Reported measurements

By experiment, one obtains for CrH12Cl3O6 (R-3c, hexagonal axes, Z = 6, diffraction) a unit cell volume of 1466 Å³. By experiment, one obtains for GaH11C4S2N2 (P21/c, 80 atoms per cell, 298 K, diffraction) a unit cell volume of 799.3 Å³. Measurements on Al3P3H7C4N2O12F (P-1, Z = 2, 293 K, diffraction) yield a unit cell volume of 761.6 Å³. By experiment, one obtains for Bi4Te2S (joséite-B, R-3m, hexagonal axes, Z = 3) a unit cell volume of 661.7 Å³.